Crystal & Symmetry & Case & Theory & Result & expt. \\
\hline
akimotoite (MgSiO$_3$) & R$\bar{3}$, rhombohedral & uniaxially strained by +1.5% along [1$\bar{1}$00] & r2SCAN meta-GGA & softest optical mode frequency at q = 0 (negative if unstable) 286.1 cm⁻¹; average high-frequency dielectric constant 3.006; orientationally averaged refractive index in the long-wavelength limit 1.734 & unstrained MgSiO3 (Pbca): electronic permittivity 2.66 (along c, 60 K, polarised infrared reflectance); unstrained MgSiO3 (enstatite): refractive index 1.66 (at 589 nm, single listed value) \\
Cu$_3$VTeS$_3$ & R3m, rhombohedral & - & HSE06 hybrid DFT & computed E$_g$^dir 2.03 eV; bandgap calculated with spin–orbit coupling (SOC) 1.56 eV; computed smallest same-k valence-to-conduction gap with SOC 2.02 eV & - \\
ScMn$_2$GeC & Cmcm, orthorhombic & - & r2SCAN meta-GGA & average net Bader charge per Sc atom 1.72 e; average net Bader charge per Mn atom 0.46 e; average net Bader charge per Ge atom -0.91 e; average net Bader charge per C atom -1.73 e & - \\
Zr2NiAs2 & P63/mmc & - & r2SCAN meta-GGA & Tc with μ* = 0.10 0.00 K; Tc with μ* = 0.16 0.00 K & - \\